DFT results

| compound | symmetry | system | method | calculated energy gap [eV] | observed |
|---|---|---|---|---|---|
| Cd3(BO3)2 | Pnnm | - | r2SCAN meta-GGA | 2.11 | - |
| rubidium cadmium manganese chloride Rb3Cd2MnCl9 | #164 | - | HSE06 hybrid DFT | 3.13 | - |
| strontium yttrium bismuth oxide Sr2YBiO6 | #225 | - | HSE06 hybrid DFT | 4.06 | - |
| Hg2Mg3SSe4 | R3m | +2.4% uniaxial strain along [0001] | HSEsol | 0.88 | - |
| sodium indium sulfide NaInS2 | #166 | - | HSE06 hybrid DFT | 2.80 | band gap 2.3 eV |
| Fe2GeS4 | I-4 | - | HSE06 hybrid DFT | 2.21 | Fe2GeS4 (Pnma): band gap 1.36 eV (direct) |
| calcium cadmium oxide CaCd3O4 | #221 | - | HSE06 hybrid DFT | 1.23 | - |
| Y2OS2 | #14 | - | HSE06 hybrid DFT | 3.60 | - |
| Tl3SbS3 | #160 | - | HSE06 hybrid DFT | 1.93 | band gap 1.78 eV (optical spectroscopy) |
| C26H16O2 | P21/c | +1% biaxial strain in the (010) plane | r2SCAN+D3(BJ) | 1.99 | - |
| ZrSb4O12 | #139 | - | r2SCAN meta-GGA | 2.01 | - |
| La2Y2O5(O2) | P-3m1 | - | r2SCAN meta-GGA | 3.44 | - |